First-principles data

PET-OMAD-S (machine-learned potential) gives ordered Cd$_{0.5}$Zn$_{0.5}$O (No. 156) ((0001) in-plane biaxial strain of -0.75%) a lowest optical phonon at the zone centre (negative if imaginary) of 63.15 cm⁻¹.
r2SCAN, of the electrons alone, at long wavelengths predicts that V$_{2}$Te$_{4}$O$_{13}$ (No. 14) has a refractive index of 2.163 and a birefringence of 0.142.
As measured, BeF2 (P6222) has a volume of 12.43 Å³/atom (diffraction). HSE06 predicts that coesite-type beryllium difluoride has a volume of 10.4 Å³/atom.
r2SCAN+rVV10 gives K$_{3}$BP$_{2}$ (No. 15) a change of the mean refractive index with pressure of 17.18 10⁻³ per GPa, a largest stress-optic coefficient of 70.7 per TPa, a largest acousto-optic figure of merit for longitudinal sound of 12.94 10⁻¹⁵ s³/kg and a largest Brillouin figure n⁷p²/ρv of 1448.2 10⁻⁹ m² s/kg.
PBE predicts that intermetallic LaPd$_{2}$ (No. 227) has a formation energy of -0.79 eV/atom.
PBEsol predicts that dilithium cyanamide (No. 139) ((001) in-plane biaxial strain of -1.5%) has a hole mass (harmonic mean over directions) of 1.087 m_e, a shear modulus (Hill average) of 15.39 GPa, a Young's modulus (Hill average) of 42.27 GPa, an elastic constant C11 of 65.90 GPa and an elastic constant C12 of 35.55 GPa.
r2SCAN gives Na2SrMg(PO4)2 (P21/c) a net magnetic moment of 0.00 μB/atom.
r2SCAN+rVV10 predicts that cubic perovskite caesium lead chloride has a formation energy of -1.81 eV/atom.
PBEsol predicts that intermetallic Li$_{2}$IrAl (No. 216) has a logarithmic mean energy of the phonons that couple of 17.9 meV and a product of λ and the phonons' mean square energy of 217 meV².
r2SCAN gives KBiF6 (R-3m) a hole self-trapping energy of 1.28 eV and a depth of the self-trapped hole's level of 3.73 eV.
Experimentally, Be (P63/mmc) has a volume of 8.11 Å³/atom (diffraction). PET-OMAD-S (machine-learned potential) gives Be (P63/mmc) a volume of 7.8 Å³/atom.
r2SCAN+rVV10 gives BaS·2H$_{2}$O (No. 99) a formation energy of -1.43 eV/atom.